Tables give the first ionisation energy of Nb as 6.76 eV. The measured first ionisation energy of Ag is 7.58 eV. The first ionisation energy of C is 11.26 eV. The first ionisation energy of the Pd atom is 8.34 eV. What is the first ionisation energy of Pb? It is 7.42 eV. H has a first ionisation energy of 13.60 eV.